HSE06+SOC predicts that the CdSSe (Se content 68.75%)/ZnSTe (Te content 81.25%) interface grown on ZnTe(001) has a conduction band offset (second layer relative to the first layer) of 1.073 eV, a valence band offset (first layer relative to the second layer) of -0.813 eV, a theoretical band gap of the first layer of 1.523 eV and a theoretical band gap of the second layer of 1.783 eV.

DFT (r2SCAN) predicts that BaAlSiH (space group P3m1) (calculated at 300 K) has a frequency at which the normalised accumulated lattice thermal conductivity reaches 50% of 51 1/cm and a frequency at which the normalised accumulated lattice thermal conductivity reaches 90% of 201 1/cm.

r2SCAN+rVV10 predicts that Y4GaTeSe2 (space group P2/m) has a mean atoms-in-molecules (AIM) charge on Y of 1.68 e, a mean atoms-in-molecules (AIM) charge on Ga of -2.10 e, a mean atoms-in-molecules (AIM) charge on Te of -1.50 e and a mean atoms-in-molecules (AIM) charge on Se of -1.56 e.

DFT (r2SCAN) gives Sr4PtZr3O12 (space group P-1) a nearest-neighbour bond length d(Pt–O) of 2.02 Å, a nearest-neighbour bond length d(Zr–O) of 2.06 Å and a nearest-neighbour bond length d(Sr–O) of 2.51 Å.

rSCAN predicts that MgHfSb (space group P4/nmm) has a formation energy from the elements of -0.51 eV per atom.

hybrid DFT (HSE06) predicts that C14H22N8O12 (space group P-1) has a theoretical E_g^dir of 4.24 eV and a theoretical band gap with SOC of 4.20 eV.

DFT (r2SCAN) gives ordered ScTe0.5Se0.5 (space group P-6m2) a shear modulus of 44.8 GPa, a Young's modulus (Y) of 112 GPa, a Poisson's ratio of 0.25, a density ρ of 5.33 g/cm3, a bulk modulus (K) of 72.8 GPa and a universal elastic anisotropy (A_U) of 0.81.

DFT (r2SCAN) predicts that SrSn2S3 (space group P21/c) has a band gap E_g neglecting spin-orbit coupling (r2SCAN) of 1.17 eV.

HISS gives MgO2 (space group Pa-3) ((001) biaxial strain, ε = -3%) a theoretical band gap E_g of 8.07 eV. Experimentally, MgO2 (Pa-3) has an optical gap of 4.41 eV (nanostructure, UV-Vis absorption).

hybrid DFT (HSE06) gives Yb on Na's site in monoclinic NaSbS2 (space group C2/c) a double donor level (2+/+) above E_v of 0.48 eV and a double donor level (2+/+) below E_c of 1.09 eV.

hybrid DFT (HSE06) gives Rb3Ce(BO3)2 (space group P-3m1) a max abs(m) in Ce atomic spheres of 0.94 Bohr magnetons.

HSE06+SOC gives the AlN/AlGaN (Al content 81.25%) interface grown on AlN(0001) (remark: this method failed a lab check: barrier for holes) a valence band offset (first layer relative to the second layer) of -0.088 eV.

r2SCAN+D3(BJ) gives ordered W0.75Mo0.25S0.5SeTe0.5 (space group P3m1) a unit cell dimension a of 3.318 Å, a c lattice constant of 26.37 Å, a density ρ of 8.470 g/cm3 and a mean distance to the closest neighbouring atom of 2.549 Å.

PET-OMAD-S (machine-learned potential) gives Sr4Zn (space group I4/mmm) ((100) biaxial strain, ε = +1.2%) a strain energy per atom of 1.396 meV/atom and a mean biaxial stress (tension positive) of 0.436 GPa.

DFT (r2SCAN) gives TiV7 (space group R-3m) a Ti 3d PDOS at E_F (states/eV/Ti atom) of 1.18 and a V 3d PDOS at E_F (states/eV/V atom) of 1.18.

DFT (r2SCAN) predicts that Ba2Cd(BO3)2 (space group C2/m) (calculated at 600 K) has a lattice thermal conductivity κ_L of an individual 100 nm crystallite along the a axis of 1.3 W/mK, an intragrain lattice thermal conductivity along b for a grain size of 100 nm of 1.4 W/mK and a lattice thermal conductivity κ_L of an individual 100 nm crystallite along the c axis of 1.0 W/mK.

r2SCAN+SOC gives electrons in CaTi2O5 (space group Pbam) a thermopower at 900 K for a doping level of 1e+18 cm⁻³ of -782 uV/K, a thermopower at 900 K for a doping level of 1e+19 cm⁻³ of -584 uV/K, a thermopower at 900 K for a doping level of 1e+20 cm⁻³ of -385 uV/K and a thermopower at 900 K for a doping level of 1e+21 cm⁻³ of -184 uV/K.

DFT (r2SCAN) gives Mg2PdAu6 (space group C2/m) a Pd 4d PDOS at E_F (states/eV/Pd atom) of 0.26 and an Au 5d PDOS at E_F (states/eV/Au atom) of 0.077.

r2SCAN+rVV10 with HSE06 band edges predicts that a bilayer with ZrNBr on top of WSi2N4 (remark: this method failed a lab check: barrier for holes) has a valence band offset (bottom layer relative to the top layer) of 1.340 eV.

r2SCAN+U gives Ni4CoGeO8 (space group F-43m) a shear modulus of 87 GPa and a Young's modulus (Y) of 228 GPa.

r2SCAN with HSE06 band edges predicts that a nitrogen-for-oxygen substitution (N_O) in Mg5ZnO6 (space group C2/m) (Wyckoff position 4i (0.25, 0, 0.75)) has an acceptor level (0/-) above E_v of 2.14 eV and an acceptor level (0/-) below E_c of 3.36 eV.

DFT (r2SCAN) gives InGaAl4P6 (space group P3m1) a lowest q = 0 optical phonon frequency ν_opt (minus sign if imaginary) of 48.74 1/cm, an average ε_∞ of 7.986 and a long-wavelength refractive index n_∞ averaged over polarisation directions of 2.826.

r2SCAN+rVV10 predicts that C2/m Nb6C5(021) on Pnnm FeP2(010) (remark: this method failed a lab check: work of separation) has an ideal work of separation of 2.32 J/m2.

r2SCAN+rVV10 shifted to the HSE06 gap predicts that VAtO5 (space group Cc) has a long-wavelength index of refraction of 2.49, an electronic dielectric constant of 6.20, a refractive index n (λ = 589 nm) of 2.70, a long-wavelength birefringence of 0.220, a Δn at 589 nm of 0.396 and a direct-transition absorption onset at α = 1 × 10⁴ cm⁻¹ of 2.72 eV.

r2SCAN+rVV10 gives C10H17NO5S (space group P-1) an electron band mass of 16.00 m_e.

LAK gives Au2MgZn (space group P4/mmm) (on the lattice of Au2AgZn) (remark: doubtful) a ⟨v_F⟩ of 11.85 10⁵ m/s.

DFT (r2SCAN) gives CdBeS2 (space group I-42d) (at 300 K) a frequency at which the normalised accumulated lattice thermal conductivity reaches 50% of 38 1/cm and a frequency at which the normalised accumulated lattice thermal conductivity reaches 90% of 89 1/cm.

DFT (r2SCAN) predicts that CaZnGe (space group P-6m2) has a free-carrier plasma frequency of 2.18 eV, an rms electron group velocity at E_F of 3.68 ×10⁵ m/s, a ρλ of 47.2 ×10⁻¹⁶ Ω m², a smallest principal plasma frequency of 1.29 eV, a ħω_p (max) of 2.51 eV and a ρ_0λ along the best axis of 39.3 ×10⁻¹⁶ Ω m².

DFT-PBEsol predicts that ScPdCuZn (space group F-43m) has a lowest q = 0 optical phonon frequency ν_opt (minus sign if imaginary) of 108.3 1/cm.

rVV10 predicts that SnSc2Se4 (space group R-3m) has an atomic volume of 25.9 A^3/atom.

r2SCAN with HSE06 band edges predicts that a calcium-site vacancy (V_Ca) in CaCuSb (space group P63/mmc) (growth conditions giving the lowest defect formation energy) has a ΔH_f (E_F = E_VBM + E_g/2) of 0.02 eV.

HSE06@PBE gives K2CaH4 (space group I4/mmm) a theoretical minimum direct energy gap of 4.731 eV.